First-principles data

crystal	symmetry	case	functional	remark	result	experiment
Ag3 Cs1 Dy2 Te5	#63	-	r2SCAN+rVV10	-	principal component of the electric field gradient at the cesium site 4.08 ×10²¹ V/m²; asymmetry parameter η of the Cs EFG tensor 0.32; Cs quadrupolar coupling constant CQ (absolute value) 0.338 MHz; highest-frequency Cs NQR line 0.072 MHz	-
Bi1 Se1 Te1	#12	(10-1) surface, terminated by Te over Bi, from the bulk band edges	HSE06	-	conduction band minimum below the vacuum level 4.40 eV	-
La2 Na3 Np1 Te6	#12	-	r2SCAN+rVV10	-	conduction-band effective mass 0.56 m_e	-
α-gallium orthophosphate	-	-	r2SCAN shifted to the HSE06 gap	-	refractive index for 589 nm light polarised normal to the c axis 1.60; refractive index along the c axis at 589 nm 1.61	refractive index 1.599 (single crystal, in the basal plane), refractive index 1.611 (single crystal, along c)
F4 Gd3 S2	#139	-1.5% uniaxial strain along [001]	r2SCAN	-	spin polarization near the Fermi level -92.23 %; largest atomic spin magnetic moment 6.686 μ_B	-
Mn1 O9 S3	#9	-	r2SCAN+U and HSE06	-	stiffness coefficient c11 60.4 GPa; stiffness coefficient c12 14.1 GPa; stiffness coefficient c13 18.9 GPa; stiffness coefficient c22 25.6 GPa; stiffness coefficient c23 14.0 GPa; stiffness coefficient c33 15.5 GPa	-
Mg2 P2 Zn1	#156	valence-band holes	HSE06 + SOC	-	Seebeck coefficient at 600 K and a carrier concentration of 1e+18 cm⁻³ 570 uV/K; Seebeck coefficient at 600 K and a carrier concentration of 1e+19 cm⁻³ 375 uV/K; Seebeck coefficient at 600 K and a carrier concentration of 1e+20 cm⁻³ 203 uV/K; Seebeck coefficient at 600 K and a carrier concentration of 1e+21 cm⁻³ 95 uV/K	-
Ga3 Sn1 Zn2	#63	-	r2SCAN	-	ε1 at 633 nm -48; imaginary dielectric function ε2(633 nm) 24	-
amorphous Al57Ti29Hf14 oxide	-	-	r2SCAN+rVV10	a learned potential made the glass	electronic contribution to the dielectric constant 3.86; static dielectric constant κ 15.0	-
C4H4BrN2O3Rb	#14	-	r2SCAN+rVV10	-	dE_g/dP -13.4 meV/GPa; computed band-gap deformation potential dE_g/d ln V 0.21 eV; computed direct-gap volume deformation potential aV 0.13 eV; modulus of hydrostatic compression 15.3 GPa	-
TlSe-type KInS2	I4/mcm	-	HSE06	-	computed energy band gap 3.24 eV	-
ordered Mg0.8Zn0.2S0.4Te0.6	#44	-	MACE-MPA-0 (machine-learned potential)	-	atomic volume 28.9 A^3/atom	-
rock-salt yttrium antimonide	#225	-	r2SCAN + SOC	The undoped crystal's own electrons and holes change the coefficient by 10 μV/K or more up to 10²¹ per cm³ at 300 K, up to 10²¹ at 600 K and up to 10²¹ at 900 K, and the second set's often at heavier doping and lower temperature too. Those values, of which some even have their sign reversed, hang on the overlap, and on giving electrons and holes the same relaxation time. r2SCAN can close a real gap. HSE06 gives these bands no gap	Seebeck coefficient S of the undoped material at 300 K -8 uV/K; Seebeck coefficient S of the undoped material at 600 K -16 uV/K; Seebeck coefficient S of the undoped material at 900 K -21 uV/K	-
EuF2 (europium difluoride)	#225	-	AM05	-	spin moment per Eu atom 6.71 μ_B	-
Bi2 Hf6 Zn1	#189	-	SevenNet-0 (machine-learned potential)	-	atomic volume 22.3 A^3/atom	-
As2 Cu3 K3	#166	-	r2SCAN	-	√⟨u²⟩ per Cartesian component for K at 298 K 0.164 Å; √⟨u²⟩ per Cartesian component for Cu at 298 K 0.153 Å; √⟨u²⟩ per Cartesian component for As at 298 K 0.133 Å	-
As3 O1 Sr3 Ta1	#62	-	r2SCAN+rVV10	-	incompressibility 50 GPa	-
Zr(0001) [P63/mmc]/PbS(111) [Fm-3m]	-	-	r2SCAN+rVV10	-	shortest interfacial contact distance 2.51 Å	-
Ca4 Mg1 Sn3	#140	-	r2SCAN	-	CIELAB lightness L* 76; CIELAB red-green coordinate a* -3; CIE b* 1; C*ab 4	-
B6 Co21 Ga2	#225	at 8 GPa	PBEsol+DMFT	-	largest lasting magnetic moment of any d shell in the paramagnetic regime 0.545 μ_B; largest equal-time local magnetic moment of any d shell 1.589 μ_B; quasiparticle mass renormalization 1.706	-
GaIr2O6	P42/mnm	-	r2SCAN	-	modulus of elasticity in shear 111 GPa; modulus of elasticity in tension 293 GPa	-
Ag1 F8 Li2 Pb1	#65	-	r2SCAN	-	net magnetic moment μ 0.00 μB/atom	-
LaLu3O6	Pmn21	+1% biaxial strain in the (100) plane	SevenNet-0 (machine-learned potential)	-	energy relative to the unstrained structure 2.006 meV per atom; avg. in-plane stress (+ = tension) 2.483 GPa	-
As4 Cs1 I1 O6	#191	at 300 K	r2SCAN+rVV10	-	median velocity of phonons carrying heat along the best-conducting direction 2.4 km s⁻¹; median lifetime of heat-carrying phonons along the direction of highest thermal conductivity 4.3 ps	-